Simulation summary

| crystal | space group | system | method | remark | calculated band gap [eV] | measured |
|---|---|---|---|---|---|---|
| SrB4Se7 | Pmn21, no. 31 | - | HSE06 hybrid DFT | - | 3.16 | - |
| Mg2GeTa2O9 | R3c | - | HSE06 hybrid DFT | - | 4.93 | - |
| Pb2RbCsBr6 | P4/mmm, no. 123 | +3.6% shear deformation between [110] and [001] | DD-RSH-CAM | doubtful: the k-points may have missed a band edge, or a crossing of bands | 2.90 | - |
| IrCo5 | C2/m, no. 12 | - | PBEsol+DMFT | - | 0.00 | - |
| Pd2Te | Pnma, no. 62 | - | HSE06 hybrid DFT | - | 0.00 | - |
| Pb3In2S3Te3 | R3m, no. 160 | - | HSEsol | - | 0.00 | - |
| SnS2 | - | sheet | HSE06@PBE | - | 2.44 | - |
| P4SO6 | P21/c, no. 14 | - | r2SCAN+D3(BJ) | - | 3.75 | - |
| HgCdSe2 | Pmn21 | - | HSE06 hybrid DFT | - | 0.64 | - |
| Mn3Zn2O8 | Pmn21, no. 31 | - | HSE06 hybrid DFT | - | 3.17 | - |
| Cs3RbZn2Cl8 | P-3m1 | - | HSE06 hybrid DFT | - | 6.07 | - |
| ZrBaP | P4/nmm, no. 129 | - | r2SCAN+rVV10 | - | 0.00 | - |
| Na2LiAlP2 | Cmce | - | r2SCAN meta-GGA | - | 2.33 | - |
| Cu2HgSiS2Se2 | Fmm2 | - | DFT (PBEsol) | - | 0.35 | - |
| PuLiKO3 | P21/m, no. 11 | - | HSE06 hybrid DFT | - | 2.65 | - |
| PtCoRhTa | Pmmm, no. 47 | -0.5% uniaxial deformation along [001] | r2SCAN meta-GGA | - | 0.00 | - |
| HfMgN2 | I41/amd, no. 141 | start: r²SCAN | GW (G₀W₀@r2SCAN) | - | 1.91 | - |
| GdTeI | Pmmn, no. 59 | - | HSE06 hybrid DFT | - | 2.12 | - |
| Mo3CsS3 | P63/m, no. 176 | - | HSE06 hybrid DFT | - | 0.00 | - |
| GaScS2 | P63/mmc, no. 194 | - | r2SCAN meta-GGA | - | 0.61 | - |
| B6P | R-3m, no. 166 | - | HSE06 hybrid DFT | - | 3.22 | band gap = 3.35 eV |
| β-WLa2O6 | - | - | r2SCAN meta-GGA | - | 3.72 | - |
| SiGeSe4O12 | P-1 | - | r2SCAN+D3(BJ) | - | 5.01 | - |
| YS2 | C2/m | - | HSE06 hybrid DFT | - | 2.87 | - |